DFT results

We ran r2SCAN on tetragonal Cu₄SrSbP₂ (#123) and found that its copper 3d occupation number per atom is 9.7, its normalized first moment of the occupied Cu 3d projected density of states about E_F is -3.26 eV, its antimony 5s occupation number per atom is 1.7, its normalized first moment of the occupied Sb 5s projected density of states about E_F is -9.73 eV, its antimony 5p occupation number per atom is 3.9 and its normalized first moment of the occupied Sb 5p projected density of states about E_F is -3.50 eV. We ran r2SCAN on tetragonal Al₆Ca (#125) and found that its volume-normalised absorption cross-section of a small spherical particle in water over 400–700 nm is 7.2 μm²/μm³ and its volume-normalised absorption cross-section of a small spherical particle in water over 700–1350 nm is 3.2 μm²/μm³. When monoclinic benzene (C₆H₆) (external pressure of 1 GPa) is calculated with LDA, the cell volume per atom is 7.8 A^3/atom. When C6H6 (P21/c) at ambient pressure is measured, the volume is 8.37 Å³/atom (120 K, diffraction). When tetragonal BiSnPd₂La (#129) is calculated with r2SCAN, the L* is 74, the color coordinate a* is 1, the yellowness (b*) is 7 and the C*_ab is 7. We ran r²SCAN+rVV10 on rhombohedral SnGe₄Te₄Se (#160) and found that its Pugh's ductility index (B/G) is 1.42, its longitudinal wave speed c_L is 3.47 km/s, its shear wave velocity is 2.09 km/s, its average elastic wave velocity v_m is 2.31 km/s, its Debye temperature θ_D is 229 K and its minimum lattice thermal conductivity is 0.47 W/m·K. We ran r²SCAN+U on orthorhombic V₂AgO₅ (#62) and found that its cell volume per atom is 13.8 A^3/atom. When tetragonal ZnAu₂SiO₄ (#82) is calculated with PBEsol (remark: without LO-TO splitting), the highest optical phonon frequency at Γ is 850 cm^-1. We ran r2SCAN on orthorhombic TaYGd₂O₇ (#63) and found that its max. atomic-sphere spin moment m_s is 6.83 μB and its energy of the lowest competing magnetic order relative to the lowest altermagnetic order is -0.9 meV per magnetic atom. We ran HSE06 on Y3CmZr4O14 (R-3m) and found that its theoretical min. direct gap is 4.19 eV and its theoretical fundamental gap including spin–orbit effects is 3.54 eV. When orthorhombic AlCuSr₂ (#38) is calculated with r2SCAN, the main component V_zz of the EFG tensor at Cu is -3.00 ×10²¹ V/m², the asymmetry parameter of the electric field gradient at Cu is 0.57, the magnitude of the Cu quadrupole coupling constant is 16.0 MHz, the highest ν_NQR(Cu) is 8.40 MHz, the main component V_zz of the EFG tensor at Al is -1.03 ×10²¹ V/m² and the asymmetry parameter of the electric field gradient at Al is 0.86. When rhombohedral Bi₂In₂Ba (#166) is calculated with r²SCAN+rVV10, the shear modulus μ is 19 GPa and the Young modulus is 48 GPa. When YPd2Al3 (P6/mmm) (+3% biaxial strain in the (10-10) plane, other dimensions held) is calculated with PET-OMat-S (machine-learned potential), the lowest Γ-point phonon frequency excluding acoustic modes (imaginary reported as negative) is 94.95 cm^-1. We ran r2SCAN on orthorhombic Ag₃Te₂Se (#71) and found that its light transmittance τ_v of a 10 nm layer is 82 %, its hyperbolic window width is 0.00 eV and its average interband contribution to Im(ε) in the 800–2500 nm range is 21. When monoclinic BaC₂N₂Se₂ (#15) is calculated with PBEsol (remark: doubtful), the hole effective mass m_h* harmonically averaged over directions is 2.347 m₀. We ran LDA on VIr3 (P63/mmc) (remark: doubtful) and found that its density of electronic states g(E) within roughly 0.2 eV on either side of the Fermi level is 0.392 states/eV per atom. We ran OFR2 on Ge7Si2C3 (Cm) and found that its density of electronic states g(E) within roughly 0.4 eV on either side of the Fermi level is 0.060 states/eV per atom.